Computed values

Within r²SCAN+U, Li₄Co₃MnO₈ (No. 2) is found to have a V/N of 8.2 A^3/atom.
Ra₂ZrO₄ (No. 139) was studied in HSE06, where its net spin moment equals 0.00 μB per atom.
The (110) surface plane of Sr₂MnGaO₅ (No. 46) (outermost layer a half-occupied layer of Mn, subsurface SrO, from the bulk band edges) was studied in r²SCAN+U, where its surface EA equals 2.97 eV.
Within r2SCAN, Fe₂Rh (No. 164) is found to have a D_calc of 9.16 g/cm3, an energy relative to competing phases of 100 meV/atom, a cohesive energy Ec of 5.02 eV per atom and a density of states at the Fermi energy of 0.54 per eV per atom.
PtCoNi₄ (No. 47) (at the lattice parameters of MnCoNi₄) was studied in PBEsol+DMFT, where its maximum dynamically screened moment of a d shell in the paramagnetic state equals 1.198 μB, its max. instantaneous d moment equals 1.727 μB and its quasiparticle mass enhancement factor m*/mb equals 2.216.
CaIn2GaSn (Cmcm) was studied in r2SCAN, where its ⟨q_Bader⟩(Ca) equals 1.32 e, its ⟨q_Bader⟩(In) equals -0.23 e, its ⟨q_Bader⟩(Ga) equals -0.28 e and its ⟨q_Bader⟩(Sn) equals -0.57 e.
LaRhSi (No. 62) was studied in r2SCAN, where its number of electrons in occupied 5d states per La atom equals 2.4, its centre of gravity of the occupied La 5d states with respect to the Fermi energy equals -2.67 eV, its number of electrons in occupied 4f states per La atom equals 0.2, its centre of gravity of the occupied La 4f states with respect to the Fermi energy equals -2.04 eV, its number of electrons in occupied 4d states per Rh atom equals 8.3 and its centre of gravity of the occupied Rh 4d states with respect to the Fermi energy equals -2.94 eV.
Within r2SCAN, LaRh₃GaB (No. 63) is found to have a lanthanum electric field gradient (Vzz) of 3.81 ×10²¹ V/m², a η of the EFG at La of 0.40, a La NQCC (absolute value) of 19.0 MHz, a highest nuclear quadrupole resonance frequency of lanthanum of 4.00 MHz, a gallium electric field gradient (Vzz) of -9.23 ×10²¹ V/m² and a η of the EFG at Ga of 0.05.
The (101) surface plane of ScNiP (No. 62) (spin polarization neglected) was studied in r2SCAN, where its E_vac − EF equals 3.12 eV.
wurtzite InP (P63mc) (-2.4% uniaxial strain along [11-20], other dimensions held) was studied in PBEsol (remark: without LO-TO splitting), where its highest phonon wavenumber at q = 0 (without LO–TO splitting) equals 336 cm-1. Experiment gives unstrained InP (zinc blende, F-43m) a highest zone-centre phonon of 305 cm⁻¹ (single crystal, 300 K, Raman scattering).
the HfZrO₄(001) (P-1)/Mo(100) (Im-3m) interface was studied in r²SCAN+rVV10 (remark: this method missed its lab check), where its film-normal component of the film material's bulk static dielectric tensor equals 15.5 and its optical dielectric constant of the film's bulk crystal along the film normal equals 4.53.
LuH₂Br (No. 166) was studied in r²SCAN+rVV10, where its energy above the convex hull equals 0.0 meV/atom, its cohesive energy Ec equals 3.89 eV per atom and its D_calc equals 7.36 g/cm3.
Ba₂GaBiAs (No. 11) was studied in r²SCAN+rVV10, where its bulk modulus equals 24 GPa.
Within r²SCAN+SOC, electrons in BaGa2B2O7 (Cmcm) is found to have a thermopower S with 1e+18 carriers/cm³ at 600 K of -478 μV/K, a thermopower S with 1e+19 carriers/cm³ at 600 K of -284 μV/K and a thermopower S with 1e+20 carriers/cm³ at 600 K of -114 μV/K.
Within r2SCAN, SiS₂ (No. 33) is found to have a G-modulus of 24 GPa and a modulus of elasticity in tension of 56 GPa.
Within SevenNet-l3i5 (machine-learned potential), Fe₄Pd₃Ni (No. 139) (biaxially strained by +0.8% in the (001) plane) is found to have a strain energy of 0.997 meV/atom and an avg. in-plane stress (+ = tension) of 1.417 GPa.
Within r²SCAN+rVV10, FrLiZnTe₂ (No. 119) is found to have an electron effective mass for density of states calculations of 0.19 m_0, an electron effective density of states (Nc) at room temperature of 2.1e+18 cm^-3, an energy separation between the two lowest conduction bands of 1.11 eV, an effective mass (holes) of 0.83 m_0, a DOS effective mass m*_DOS (holes) of 2.0 m_0 and a valence-band effective DOS at room temperature of 7.3e+19 cm^-3.
Within r2SCAN, La₄CoInBi (No. 63) is found to have a density of electronic states at εF of 0.65 per eV per atom.
ScCo₄Ru (No. 216) was studied in r2SCAN, where its average atomic basin volume of scandium from Bader analysis equals 9.7 Å3, its average atomic basin volume of cobalt from Bader analysis equals 12.2 Å3 and its average atomic basin volume of ruthenium from Bader analysis equals 18.1 Å3.
NiTi3N4 (P21/m) was studied in r2SCAN, where its G-modulus equals 78 GPa and its modulus of elasticity in tension equals 212 GPa.
Y₆PN₂S₂ (No. 12) was studied in r2SCAN, where its number of electrons in occupied 4d states per Y atom equals 1.8, its centre of gravity of the occupied Y 4d states with respect to the Fermi energy equals -2.98 eV, its number of electrons in occupied 3p states per P atom equals 3.9, its centre of gravity of the occupied P 3p states with respect to the Fermi energy equals -3.14 eV, its number of electrons in occupied 2p states per N atom equals 4.2 and its centre of gravity of the occupied N 2p states with respect to the Fermi energy equals -3.65 eV.
Ba₃PdIn₂ (No. 15) was studied in r2SCAN, where its D_calc equals 5.44 g/cm3, its energy relative to competing phases equals 42 meV/atom, its cohesive energy Ec equals 3.04 eV per atom and its density of states at the Fermi energy equals 0.65 per eV per atom.
Within r2SCAN, K₄Ge₂O[B₄O₈(OH)]₂ (No. 15) is found to have an energy above the convex hull of 0.0 meV/atom, a cohesive energy Ec of 5.73 eV per atom and a D_calc of 2.81 g/cm3.
Within r2SCAN, Hf2N2Se (P63/mmc) is found to have a bulk modulus of 169 GPa.
NaSrInF₆ (No. 163) was studied in HSE06, where its calculated Eg^dir equals 7.79 eV and its calculated band gap in the presence of spin-orbit coupling equals 7.79 eV.
Within r²SCAN+rVV10 with HSE06 band edges, NaAlF₄(010) (Cmcm) deposited on Ge₂ON₂(110) (Cmc2₁) is found to have a valence band step from the substrate to the film of -3.12 eV and a conduction band step from the substrate to the film of 1.72 eV.
InSbI₄ (No. 12) was studied in r²SCAN+rVV10, where its E_f equals -0.36 eV per atom.
The C_O-Li_Ga associate in monoclinic Ga₂O₃ was studied in r2SCAN (remark: C_O–Li_Ga(0) has rearranged away from the named sites), where its metastable transition level ε(0/1+) measured from the VBM equals 2.39 eV.
Within r2SCAN, Eu(ClO₄)₃ (No. 176) is found to have a chlorine electric field gradient (Vzz) of -2.96 ×10²¹ V/m², a η of the EFG at Cl of 0.14, a Cl NQCC (absolute value) of 5.84 MHz and a highest nuclear quadrupole resonance frequency of chlorine of 2.93 MHz.
TaNbN3 (R-3) (spin-orbit: if heavy) was studied in Eliashberg theory (on r²SCAN's linear response, with PBEsol's spin-orbit correction), where its ξ_clean (r²SCAN, incl. spin-orbit coupling correction, if any) equals 5 nm, its superconducting gap variation across the Fermi surface (r2SCAN, SOC-corrected where applicable) equals 26 % and its λ⟨ω²⟩ (r2SCAN, with any SOC correction) equals 1744 meV².
V₃Zn₂N (No. 213) was studied in r²SCAN+DMFT at 600 K with a fixed double counting, paramagnetic, where its DMFT bandgap Eg in the PM phase equals 0.0 eV, its m*/m_band (DMFT) equals 1.23, its Sommerfeld constant per formula unit calculated within DMFT equals 4.5 mJ/(mol K²), its largest unscreened (instantaneous) local moment along one axis within DMFT equals 1.80 μB and its maximum persistent local moment μ_loc (one Cartesian component, paramagnetic DMFT) equals 0.09 μB.
NaSnBrCl₂ (No. 11) was studied in r²SCAN+rVV10, where its Sn–Cl nearest-neighbor distance equals 2.62 Å, its Na–Cl nearest-neighbor distance equals 2.74 Å and its Na–Br nearest-neighbor distance equals 2.81 Å.